Simulation summary

At the PET-OMat-S (machine-learned potential) level, CdZn₂SeTeS (Cm) shows a volume per atom of 26.3 A^3/atom.
According to r2SCAN+rVV10, manganese disulfide (P3̄m1) has a volume per atom of 18.2 A^3/atom. When MnS2 (Pa-3) is measured, the volume is 18.76 Å³/atom (diffraction).
At the r2SCAN+rVV10 level, Sr₂TbAlSe₅ (Cmc2₁) shows a volume per atom of 26.7 A^3/atom.
At the PBEsol level, silicon diselenide (P2₁/c) (-2% [010] uniaxial strain) shows a volume per atom of 25.3 A^3/atom. In experiments on unstrained SiSe2 (Ibam), the volume is 28.25 Å³/atom (diffraction).
At the PBEsol level, Cd₄MgHgSe₄Te₂ (Pmm2) (external pressure of 3 GPa) shows a volume per atom of 28.3 A^3/atom.
At the PBEsol level, In₄N₂PAs (I4̄2m) shows a volume per atom of 20.5 A^3/atom.
According to PET-MAD-S 1.6 (machine-learned potential), Li₂RaGeSe₄ (I4̄2m) ((001) plane strained biaxially by +1.6%) has a volume per atom of 27.8 A^3/atom.
At the rVV10 level, alpha′-CoFe (-0.8% [001] uniaxial strain) shows a volume per atom of 11.6 A^3/atom. When unstrained CoFe (Pm-3m) is measured, the volume is 11.66 Å³/atom (diffraction).
According to r2SCAN, Sc₃Pd₂Zn₃Ga (P6̄) has a volume per atom of 17.2 A^3/atom.
According to r2SCAN+rVV10, CoNi₂P₂ (R3̄m) has a volume per atom of 12.1 A^3/atom.
According to r2SCAN, Sr2AuNpS5 (Cmc21) has a volume per atom of 24.2 A^3/atom.
According to r2SCAN+U, Li₄FeCrO₆ (P1) has a volume per atom of 8.5 A^3/atom.